DFT results

tetragonal Sc4Pd5Cu (P4/mmm); DFT-r2SCAN; electric field gradient Vzz at Cu 4.08 ×10²¹ V/m²; EFG asymmetry parameter η at the Cu site 0.00; modulus of the copper nuclear quadrupole coupling e²Qq/h 21.7 MHz; highest Cu NQR frequency 10.9 MHz
monoclinic K2SrZn2O4 (C2/m); DFT-r2SCAN; energy separation between the two highest valence bands 0.00 eV
orthorhombic strontium indate (Pnma), -1% biaxial strain parallel to (010); DFT-r2SCAN; lattice parameter a 9.751 Å; b 3.298 Å; c 11.42 Å; ρ_calc 6.894 g cm⁻³; mean nearest-neighbor separation 2.212 Å; minimum distance from In to its nearest neighbors 2.129 Å; vs experimental value: SrIn2O4 (Pnma): a = 9.809, b = 3.265, c = 11.449 Å (diffraction, on the paper's own axes)
tetragonal RbScPb (P4/nmm); r2SCAN shifted to the HSE06 gap; calculated excess of the optical onset over the energy gap 0.05 eV; direct absorption edge (α = 10 μm⁻¹) 1.41 eV; direct contribution to the absorption coefficient at 589 nm 28 per μm; ideal solar cell efficiency η (thickness L = 0.5 μm, direct absorption) 31.5 %
LiCoPdF6 (P42nm); r2SCAN+U shifted to the HSE06 gap; ordinary refractive index at 589 nm 1.77; index of refraction for c-polarized light (589 nm) 2.30
orthorhombic GeAsSe(001) with a monoclinic TaSb2(20-1) overlayer; r2SCAN+rVV10; minimum distance across the interface d_min 3.51 Å; interface dipole potential 0.104 eV
orthorhombic Ca2CdO3 (Immm), same cell size and shape as Ca2MgO3; DFT-HSE06; Debye temperature from elastic constants 571.4 K
goethite (iron oxyhydroxide); GW (G0W0@r2SCAN); calculated energy band gap 2.8 eV